Computed values

PBE0 run on In4Ga2P3As3 (P3m1), at 4 GPa finished: mean atomic volume = 24 A^3/atom
r²SCAN run on GdGa0.125Sc0.875O3 (Pnma, orthorhombic), random substitutional alloy finished: mean atomic volume = 12 A^3/atom
r²SCAN run on MnRu2Bi (Fm-3m, cubic) finished: mean atomic volume = 16 A^3/atom
r2SCAN+rVV10 run on LiInSb2 (Pca21, orthorhombic) finished: mean atomic volume = 28 A^3/atom
PBEsol run on Cu2AgAu (P2/m, monoclinic) finished: mean atomic volume = 14 A^3/atom
AM05 run on Sc5Pb3 (P63/mcm, hexagonal) finished: mean atomic volume = 24 A^3/atom; vs experiment: volume 23.90 Å³/atom (diffraction)
r2SCAN+SOC run on TiCuRhGa (F-43m) finished: mean atomic volume = 14 A^3/atom
r²SCAN run on Sr2Ni3P3 (Immm, orthorhombic) finished: mean atomic volume = 17 A^3/atom
r2SCAN+SOC run on Nb2GaC MAX phase (P63/mmc), +1% uniaxial strain along [0001] finished: mean atomic volume = 14 A^3/atom
HSE06 run on Ta2Rh2GaAl (Amm2, orthorhombic) finished: mean atomic volume = 15 A^3/atom
r2SCAN+rVV10 run on Rb5OIBr2 (Immm, orthorhombic) finished: mean atomic volume = 38 A^3/atom
r²SCAN run on BaNi5Si2 (Immm, orthorhombic) finished: mean atomic volume = 15 A^3/atom
r²SCAN run on SrAsF (Cmcm, orthorhombic) finished: mean atomic volume = 21 A^3/atom
r²SCAN run on LaScS2 (P4/mmm, tetragonal) finished: mean atomic volume = 22 A^3/atom
r²SCAN run on Mg12In3Ga (P4/mmm, tetragonal) finished: mean atomic volume = 22 A^3/atom
r²SCAN run on cubic CaZrO3 finished: mean atomic volume = 14 A^3/atom; vs experiment: volume 12.99 Å³/atom (diffraction)